Calculated properties

[r²SCAN] C2GaGeNb4 in P-6m2, No. 187: ε2^inter(3 eV) = 17, ε2^inter(5 eV) = 11
[PBEsol] In6YZr5(001) slab in Immm, No. 71, 6.7 Å thin film: surface energy = 1.5 J/m^2
[r²SCAN] CoFeTi2 in P4/mmm, No. 123: ⟨V_Bader⟩(Ti) = 9.9 Å^3, ⟨V_Bader⟩(Fe) = 16.5 Å^3, ⟨V_Bader⟩(Co) = 16.8 Å^3
[r2SCAN+rVV10] BiCaInSn in Pmmm, No. 47: abs. cross section per particle volume (small sphere in water, 400–700 nm) = 14 μm²/μm³, abs. cross section per particle volume (small sphere in water, 700–1350 nm) = 2.6 μm²/μm³
[r²SCAN] BiIrO4 in P2_1/c, No. 14: electronic density of states at the Fermi level N(EF) = 0.44 per eV per atom
[r²SCAN] AlCo2Fe in P4/mmm, No. 123: softest optical mode frequency at q = 0 (negative if unstable) = 185.1 1/cm
[mBEEF] Bi3SbSeTe5 in R3m, No. 160 (remark: doubtful: it includes the strain energy of another functional's geometry): formation enthalpy = -0.2 eV/atom
[r2SCAN+U and HSE06] nickel metasilicate in C2/c, No. 15: highest longitudinal-optic (LO) polar mode frequency = 1136 1/cm
[r2SCAN+rVV10] trigonal Sc2C (10-10)/M'-type GdTaO4 (001): minimum interfacial distance = 2.03 angstrom, interfacial dipole energy = -0.69 eV
[r²SCAN] K3Hg2IrO6 in C2/m: V/N = 15 Å3/atom
[r²SCAN] IrP2Sc6 in P-62m, No. 189: K0 = 97 GPa
[PBEsol] Cu3Fe4Pt2 in Imm2, No. 44: V/N = 12 Å3/atom
[r2SCAN+U] F6NiPd in Fm-3m, No. 225: calculated direct gap Eg^dir = 1.67 eV
[PBEsol] 211 MAX phase AlCTa2: mean density of states in a window of roughly ±0.2 eV centred on EF = 0.339 states/eV per atom
[r²SCAN] Fe4Pd5Pt in P4/mmm, No. 123: perceptual lightness L* = 84, a* = 1, b* (CIELAB color) = 3, metric chroma C*ab = 4
[HSE06] monoclinic zinc diarsenide: calculated direct gap Eg^dir = 0.94 eV, calculated Eg (with SOC) = 0.92 eV [measured: band gap = 0.9 eV (298 K), band gap = 1.05 eV (monoclinic, exciton optical spectroscopy)]
[r²SCAN] GaRu4Zr5 in P4/mmm, No. 123: ε2^inter(0.5 eV) = 78, ε2^inter(0.75 eV) = 58, ε2^inter(1 eV) = 39, ε2^inter(1.25 eV) = 30, ε2^inter(1.5 eV) = 31, ε2^inter(2 eV) = 26
[RPBE] sodium nitrite in Imm2, No. 44: isotropic shear modulus = 9.89 GPa, E (polycrystalline average) = 25.3 GPa, isotropic transverse contraction ratio = 0.280, elastic modulus C11 = 23.2 GPa, elastic modulus C12 = 9.6 GPa, elastic modulus C13 = 11.5 GPa
[MACE-MPA-0 (machine-learned potential)] BaO6Sr5 in P-62m, No. 189: G_VRH = 38.93 GPa, Young's modulus E in the Hill approximation = 99.15 GPa, largest normal-mode wavenumber at the simulation cell's Brillouin-zone center = 427.5 1/cm, excess enthalpy over a mechanical mixture of P63/mmc BaO and P63/mmc SrO = 14.13 meV atom⁻¹, Voigt-Reuss-Hill Poisson ratio ν_VRH = 0.273, vL (polycrystal) = 4.949 km s⁻¹
[PBEsol] RbInBiH in P3m1: formation enthalpy = -0.2 eV/atom
[rev-vdW-DF2] SnPtS3Te in P3m1, -1.6% uniaxial strain along [11-20]: V/N = 23 Å3/atom
[r2SCAN+U] iron orthotitanate in C2/c, No. 15: Pugh's ductility index (B/G) = 3.32, longitudinal speed of sound = 6.96 km s⁻¹, transverse wave speed cT = 3.23 km s⁻¹, average elastic wave velocity vm = 3.63 km s⁻¹, Debye temperature θD = 483 K, κ_min = 1.5 W m⁻¹ K⁻¹ [measured: Fe2TiO4 (spinel, Fd-3m): longitudinal speed of sound = 5.68 km/s (polycrystal), transverse speed of sound = 2.33 km/s (polycrystal)]
[r²SCAN] Hf3Pt3Sb4 in I-43d, No. 220: size of the Sb NMR quadrupolar coupling CQ = 210 MHz, maximum antimony nuclear quadrupole resonance (NQR) frequency = 62.9 MHz
[r2SCAN+U+rVV10] Al2Br2I6Mn in C2/m, No. 12: magnetization M = 0.0 μ_B/atom
[PBEsol] ordered Sn0.5Ge0.2Si0.3 in Imm2, No. 44, -2.4% equibiaxial strain in (100), other strain components zero: softest optical mode frequency at q = 0 (negative if unstable) = 17.28 1/cm
[r2SCAN+rVV10] Nb (110) coating on N-ended Ti3AlN (111) (antiperovskite structure): separation work = 4.29 J/m^2, metal–substrate work of adhesion Wa (not exceeding 2σ_metal) = 4.29 J/m^2, contact angle (CA) = 43 degrees, metal–substrate distance = 1.33 angstrom
[r²SCAN] O4PdScZn in C2/c, No. 15: occupation n_2p per O atom = 5.0, occupied O 2p band center relative to the valence band maximum = -3.89 eV
[HSE06] zinc-blende ZnS, defect pair of the H interstitial and a Cl dopant on a S site (H_i–Cl_S): pairing energy (Cl_S^{•} + H_i′ ⇌ (Cl_S–H_i)^{×}, positive if bound) = 0.96 eV
[HSE06] Ca2BiVO6 in Cmc21, Mo on V's site: (+/0) CTL above the VBM = 2.88 eV, (+/0) CTL below the CBM = 1.32 eV, (0/-) CTL above the VBM = 3.77 eV, (0/-) CTL below the CBM = 0.44 eV
[r2SCAN-L] Al3Ge2Mg3Zn(10-10) slab in P-62m, No. 189, 17.5 Å thin film: mean density of states in a window of roughly ±0.2 eV centred on EF = 0.290 states/eV per atom
[r2SCAN+U] Rb3ZnNi2F9 in P-3m1: electron band mass = 4.50 m_e
[r2SCAN+rVV10] AsInSeSn in P3m1, No. 156: Vzz(As) = -6.21 ×10²¹ V/m², asymmetry parameter of the electric field gradient at As = 0.00, size of the As NMR quadrupolar coupling CQ = 46.7 MHz, maximum arsenic nuclear quadrupole resonance (NQR) frequency = 23.3 MHz, Vzz(Se) = -9.06 ×10²¹ V/m², asymmetry parameter of the electric field gradient at Se = 0.00